Computed values

r2SCAN predicts that Mn substituting for Cd (site 5 of 5) in Cd8Se3Te5 (Cm) (1 in 16) has a theoretical maximum gap around the Fermi energy of 0.934 eV and a theoretical highest occupied to lowest unoccupied eigenvalue gap of 0.934 eV.

PBEsol+D3(BJ) gives a Te-on-Br substitution (site 2 of 2) in potassium strontium tin bromide (K$_{2}$SrSnBr$_{6}$) (R3) (16.7% Te) (remark: doubtful) a theoretical maximum gap around the Fermi energy of 0.414 eV.

GW (G0W0@r²SCAN) gives a neutral Sr vacancy (site 1 of 2) in strontium vanadium nitride (Sr$_{3}$VN$_{3}$) (Cmcm) (28-atom cell) (remark: doubtful) a theoretical maximum gap around the Fermi energy of 1.028 eV and a theoretical highest occupied to lowest unoccupied eigenvalue gap of 1.028 eV.

HSE06 gives Sn substituting for In (next to 3 As and 1 Sb) in In2Al8As5Sb5 (P1) (1 in 4) (remark: doubtful: the k-mesh, or the interpolation on it, may be too coarse) a theoretical maximum gap around the Fermi energy of 0.940 eV.

HSE06 predicts that orthorhombic SiS2 (Ibam) has a theoretical maximum gap around the Fermi energy of 3.883 eV and a theoretical highest occupied to lowest unoccupied eigenvalue gap of 3.883 eV.

r²SCAN+rVV10 predicts that a Mg-on-Sc substitution (site 2 of 2) in yttrium scandium gallium nitride (YSc$_{2}$GaN$_{4}$) (Pm) (1 in 8) (remark: doubtful: the moment doesn't fit the electron count, so bands are partly filled on this k-mesh) has a theoretical maximum gap around the Fermi energy of 1.834 eV and a theoretical highest occupied to lowest unoccupied eigenvalue gap of 0.000 eV.

MS1 gives a Sb-on-Ge substitution in GeSi$_{11}$ (C222) (1 in 4) a theoretical maximum gap around the Fermi energy of 1.068 eV and a theoretical highest occupied to lowest unoccupied eigenvalue gap of 0.000 eV.

HSE06 predicts that hafnium tin oxide (HfSn$_{3}$O$_{8}$) (Immm) has a theoretical maximum gap around the Fermi energy of 3.490 eV and a theoretical highest occupied to lowest unoccupied eigenvalue gap of 3.490 eV.

ωB97X predicts that a neutral In vacancy in magnesium indium gallium oxide (MgInGaO$_{4}$) (Imma) (28-atom cell) has a theoretical maximum gap around the Fermi energy of 1.561 eV, a theoretical highest occupied to lowest unoccupied eigenvalue gap of 0.000 eV, a net spin magnetisation per cell of 3 μ_B and a largest local spin magnetic moment μ$_{spin}$ of 0.753 μ_B.

DD-r²SCANH gives Ag$_{3}$AsS$_{4}$ (Pmn2$_{1}$) a theoretical maximum gap around the Fermi energy of 1.814 eV and a theoretical highest occupied to lowest unoccupied eigenvalue gap of 1.814 eV.

GAM gives In$_{2}$Ga$_{5}$P$_{2}$As$_{5}$ (Imm2) a theoretical maximum gap around the Fermi energy of 0.621 eV and a theoretical highest occupied to lowest unoccupied eigenvalue gap of 0.621 eV.

r2SCAN gives a neutral Zn vacancy (site 2 of 3) in ordered Mg$_{0.25}$Zn$_{0.75}$S$_{0.75}$Te$_{0.25}$ (Pm) (32-atom cell) a theoretical maximum gap around the Fermi energy of 2.010 eV and a theoretical highest occupied to lowest unoccupied eigenvalue gap of 0.000 eV.

r2SCAN gives a P-on-N substitution in La$_{4}$N$_{2}$Se$_{3}$ (C2/c) (1 in 8) a theoretical maximum gap around the Fermi energy of 1.531 eV and a theoretical highest occupied to lowest unoccupied eigenvalue gap of 1.531 eV.

GW (G0W0@r²SCAN) predicts that a neutral Kr interstitial in Bi2InSe4I (C2/m) (24-atom cell) has a theoretical maximum gap around the Fermi energy of 1.521 eV and a theoretical highest occupied to lowest unoccupied eigenvalue gap of 1.521 eV.

HSE06 gives a vanadium-on-Ga substitution in wurtzite GaP (P6$_{3}$mc) (1 in 18) a theoretical maximum gap around the Fermi energy of 1.825 eV, a theoretical highest occupied to lowest unoccupied eigenvalue gap of 1.825 eV, a net spin magnetisation per cell of 2 μ_B and a largest local spin magnetic moment μ$_{spin}$ of 1.869 μ_B. Measurements on GaP (P63mc) find a band gap of 2.19 eV (nanostructure, film, 10 K, photoluminescence excitation).

SCAN gives a Sn-on-Bi substitution in barium silver bismuth selenide (BaAgBiSe$_{3}$) (P2$_{1}$/m) (1 in 4) a theoretical maximum gap around the Fermi energy of 0.635 eV and a theoretical highest occupied to lowest unoccupied eigenvalue gap of 0.034 eV.